With r2SCAN+rVV10, we obtain for Cs2SeI (I4/mmm, No. 139) a volume of 43.4 A^3/atom.

Calculations on Ti3N4 (R-3m) with AM05 yield a volume of 9.8 A^3/atom.

With r²SCAN, we obtain for barium metatantalate (BaTa2O6) (P-31m, No. 162) (-0.8% equibiaxial strain in (0001)) a volume of 15.6 A^3/atom.

Calculations on TeAsBr (P3m1) with HSE06+D3 yield a volume of 28.6 A^3/atom.

Calculations on ditantalum pentoxide (Ta2O5) (Cmmm, No. 65) (input structure in space group P2/m) with LDA yield a volume of 13.6 A^3/atom. In the lab, Ta2O5 (Pmmm) shows a volume of 12.73 Å³/atom (diffraction).

With r²SCAN, we obtain for CrMn6B2 (Immm) a volume of 11.5 A^3/atom.

Calculations on Mg5Ru8Sb3 (Pm-3m, No. 221) (without spin polarization) with r2SCAN+rVV10 yield a volume of 15.1 A^3/atom.

Calculations on Ni2Pt (C2/m, No. 12) with r²SCAN yield a volume of 12.4 A^3/atom.

With MACE-MPA-0 (machine-learned potential), we obtain for ordered Hf0.5Ti0.5ZrNiSi3 (Cm, No. 8) a volume of 15.8 A^3/atom.

Calculations on Li3Hf3Ta2Co5Ge5 (R3m, No. 160) with r2SCAN+rVV10 yield a volume of 13.8 A^3/atom.

With r²SCAN, we obtain for Ni12Al3Ge (P4/mmm, No. 123) a volume of 11.0 A^3/atom.

Calculations on Mo3In (P4/mmm, No. 123) with HSE06 yield a volume of 16.9 A^3/atom.

With r2SCAN+rVV10, we obtain for CsPrS2 (P63/mmc, No. 194) a volume of 31.3 A^3/atom.

Calculations on C8H8Br4 (P21/c) (at 2 GPa) with HSE06+D3(BJ) yield a volume of 11.6 A^3/atom. In experiments on C8H8Br4 (P21/c) at ambient pressure, the volume is 13.40 Å³/atom (173 K, diffraction).

Calculations on Ti3S3Se2Te (R3, No. 146) (uniaxial strain ∥ [0001]: +2.4%) with r2SCAN+D3(BJ) yield a volume of 22.0 A^3/atom.

Calculations on Mn3FeP2 (Pmc21, No. 26) with r²SCAN yield a volume of 12.1 A^3/atom.

With r2SCAN+D3(BJ)-ATM, we obtain for Ba3SiS4O (R3m) a volume of 27.7 A^3/atom.

With r²SCAN, we obtain for CdSe2O5 (C2/c, No. 15) a volume of 15.2 A^3/atom. Experiment gives CdSe2O5 (C2/c) a volume of 14.89 Å³/atom (298 K, diffraction).

With HSE06+D3, we obtain for K2Cd(CN)4 (Fd-3m) a volume of 23.7 A^3/atom. In experiments on it, the volume is 24.06 Å³/atom (diffraction).

With r²SCAN, we obtain for ordered Zr0.5Ti0.5PdCuIn (P-4m2, No. 115) a volume of 16.4 A^3/atom.

With LDA, we obtain for ordered Zn0.2Cd0.8S0.4Te0.6 (R3m, No. 160) a volume of 28.4 A^3/atom.

Calculations on Mg2RhB6 (Pbam) with r²SCAN yield a volume of 9.3 A^3/atom.

With r²SCAN, we obtain for LaTh2Os2Ga2 (Immm) a volume of 23.3 A^3/atom.

Calculations on LaSbOTe2 (P4/nmm, No. 129) with r2SCAN+rVV10 yield a volume of 27.9 A^3/atom.

With r²SCAN, we obtain for Ag2ZnSiO4 (Pc, No. 7) a volume of 13.0 A^3/atom. Experimentally, it has a volume of 12.98 Å³/atom (diffraction).

Calculations on Ti3Sn2S5Se5 (P3m1, No. 156) (P = 4 GPa) with rVV10 yield a volume of 20.9 A^3/atom.

With r²SCAN, we obtain for La2RhGe (Amm2, No. 38) a volume of 25.4 A^3/atom.

Calculations on Cu10AlIn (P-62m) with PET-OMat-S (machine-learned potential) yield a volume of 12.9 A^3/atom.

Calculations on CrSnSe3 (R-3) with r²SCAN yield a volume of 23.8 A^3/atom.

Calculations on CaMnBeP2 (P21/c, No. 14) with r²SCAN yield a volume of 17.7 A^3/atom.

Calculations on ordered Zr0.5Ti0.5Cr2 (P-3m1, No. 164) with PBEsol yield a volume of 13.8 A^3/atom.

With HSE06+D3, we obtain for Sr2CaBr6 (C2/m, No. 12) a volume of 34.6 A^3/atom.